DFT (r2SCAN) predicts that Pr4MnFe3Si4 in P-4m2 has a ρ of 6.12 g/cm³, an energy relative to competing phases of 59 meV per atom and a D(EF) of 0.76 per eV per atom. DFT (PBE) predicts that wurtzite InN in P63mc (+4.5% biaxial strain in the (0001) plane, other dimensions held) has a strain energy of 53.24 meV per atom and an average in-plane normal stress (+ tensile, − compressive) of 10.44 GPa. DFT (PBEsol) gives WC-type MoC a Debye temperature (elastic) of 821.5 K. Experimentally, MoC (phase not stated) has a Debye temperature of 620 K. r²SCAN+rVV10 predicts that Sr2GaSn in Amm2 has a formation enthalpy of -0.69 eV per atom. DFT (r2SCAN) predicts that Nb4CN3 in P3m1 has an atomic volume of 11.1 Å³/atom. r²SCAN+rVV10 predicts that Mn2Hg15S3 in C2/m has an atomic volume of 23.1 Å³/atom. r²SCAN+rVV10 gives NaLuOsH6 in F-43m a ρ of 8.01 g/cm³, an energy relative to competing phases of -97 meV per atom and a cohesive energy of 3.72 eV per atom. DFT (PBE) predicts that LiCrS2 in R-3m has an atomic volume of 15.8 Å³/atom. In experiments on LiCrS2 (P-3m1), the volume is 15.57 Å³/atom (diffraction). DFT (r2SCAN) predicts that ScBN2 in I-42d has a ρ of 4.05 g/cm³, an energy relative to competing phases of 500 meV per atom and a cohesive energy of 6.23 eV per atom. DFT (PBE) predicts that ZrCrGe in Pnma has a largest site-resolved magnetic moment of 1.92 μ_B, a Js of 0.00 T, an absolute value of the spin polarization at EF of 0.0 % and an E(lowest non-FM order) − E(FM) of -32 meV per magnetic atom. DFT (r2SCAN) gives Ta3Be5Sn in R3m a formation enthalpy of -0.16 eV per atom. GW (G0W0@PBE) predicts that BeH2 in P4_2/mnm has a calculated VBM–CBM gap of 4.96 eV. PET-OMat-S (machine-learned potential) gives GaBP2 in P3m1 (+1.6% biaxial strain parallel to (0001)) a minimum optical phonon frequency ω_min at the Γ point (imaginary modes negative) of 118.5 cm^-1. DFT (r2SCAN) predicts that SrAu2F8 in I422 has an atomic volume of 16.5 Å³/atom. r²SCAN+rVV10 predicts that Ag2GaSe2I in Cc has an atomic volume of 27.7 Å³/atom. DFT (r2SCAN) gives Li3Bi3Se2S4 in C2/m an electronic contribution to the dielectric constant of 12.48. DFT (PBEsol) gives rock salt CaS in Fm-3m a calculated VBM–CBM gap of 2.16 eV. Experimentally, it has a band gap of 4.4 eV (indirect). DFT (PBEsol) gives YScTa2O8 in P2 (remark: doubtful) an effective mass of electrons of 1.75 m₀. DFT (r2SCAN) predicts that Pb3Ta2Nb2O13 in Cm has a ρ of 7.67 g/cm³, an energy relative to competing phases of 11 meV per atom and a cohesive energy of 6.26 eV per atom. DFT (r2SCAN) gives YbIr2Si2 in I4/mmm a formation enthalpy of -1.11 eV per atom. HSE06@PBE predicts that V_O^0 (site 6 of 6) in MgZn2O3 in P3m1 (supercell size: 48 atoms) has a calculated width of the largest electronic gap close to EF of 1.607 eV and a calculated highest occupied to lowest unoccupied eigenvalue gap of 1.607 eV. Experimentally, MgZn2O3 (alloy, P63mc) has a band gap of 3.99 eV (film, optical transmission). VASP (PBEsol) predicts that B-doped W Σ5(310) GB (2 dopant atoms) has a γGB of -2.42 J m⁻², a W_sep of 6.89 J m⁻² and an excess volume per GB area ΔV/A of 0.463 angstrom. r²SCAN+U gives CoMnF4 in P4/mmm a formation enthalpy of -2.62 eV per atom. PET-MAD-S 1.6 (machine-learned potential) predicts that ordered Mg0.75Zn0.25O in Pm-3m (-2% biaxial strain parallel to (001)) has an atomic volume of 9.1 Å³/atom. DFT (PBE) gives hexagonal diamond Sn in P6_3/mmc an atomic volume of 36.7 Å³/atom. Experiment gives Sn (I41/amd) a volume of 27.06 Å³/atom (298 K, diffraction). Boltzmann equation in r²SCAN+rVV10 gives Cs3SbTe3 in R3m (temperature: 300) a mean phonon thermal conductivity κph at 300 K calculated using r2SCAN with van der Waals corrections of 0.40 W m-1 K-1. r²SCAN+U gives Zn4MnO5 in P3m1 a calculated minimum direct band gap of 0.29 eV. r²SCAN+rVV10 predicts that TlBa2Br5 in I4/mcm has a ρ of 5.37 g/cm³, an energy relative to competing phases of 56 meV per atom and a cohesive energy of 3.88 eV per atom. DFT (PBE) gives CsLaZnTe3 in Cmcm an atomic volume of 40.6 Å³/atom. In experiments on CsLaZnTe3 (Cmcm), the volume is 37.97 Å³/atom (153 K, diffraction). hybrid DFT (HSE06) predicts that RbAuSnTe3 in P4cc has a calculated minimum direct band gap of 1.51 eV. DFT (PBE) predicts that ordered Na0.5Li0.5AsF6 in R-3m has an atomic volume of 15.5 Å³/atom. DFT (r2SCAN) predicts that RbRh2Ge2 in I4/mmm has a ρ of 6.34 g/cm³, a cohesive energy of 4.35 eV per atom and a D(EF) of 0.40 per eV per atom.